formula  space group  theory  result  measured
BiTlTe₂  R3̄m, no. 166  r2SCAN+rVV10  mean Tl Bader volume 31.4 Å^3; mean Bi Bader volume 27.1 Å^3; mean Te Bader volume 40.1 Å^3  -
Ni₁₂Zr₂P₇  P6̄, no. 174  r2SCAN  atomic volume 11.8 A^3/atom  volume = 11.93 Å³/atom (diffraction)